Simulation summary

Within r²SCAN+U, monoclinic Fe1 Mn3 Nb8 O24 (space group P2, No. 3) is found to have an electron DOS effective mass of 7.3 m₀, a Nc at 300 K of 5e+20 per cm³, a spacing of the two lowest conduction bands in the spin channel of the CBM of 0.00 eV, an energy distance to the bottom of the conduction band of opposite spin of 0.04 eV, a DOS effective mass m*_DOS (holes) of 12 m₀ and an effective density of states in the valence band at 300 K of 9.8e+20 per cm³. In the lab, Rb3Sb2Br9 (P-3m1) shows an optical gap of 2.48 eV (at an unstated temperature). Within r²SCANh, Rb3Sb2Br9 (space group P-3m1) is found to have a calculated smallest direct band-gap energy Eg,dir of 2.52 eV. When Cr (Im-3m) is measured, the work function is 4.45 eV (mean of literature values, surface cleanliness less certain). Within r²SCAN, the (111) surface of Cr (space group Pm-3n) (ending in Cr over 3 Cr) is found to have a workfunction of 4.06 eV. orthorhombic Ag2 Ba1 In1 Zn1 (space group Imm2, No. 44) was studied in r²SCAN, where its number of electrons in occupied 5p states per Ba atom equals 6.0, its band center ε_5p − EF of occupied Ba states equals -13.82 eV, its number of electrons in occupied 4d states per Ag atom equals 9.9, its band center ε_4d − EF of occupied Ag states equals -4.90 eV, its number of electrons in occupied 3d states per Zn atom equals 10 and its band center ε_3d − EF of occupied Zn states equals -7.39 eV.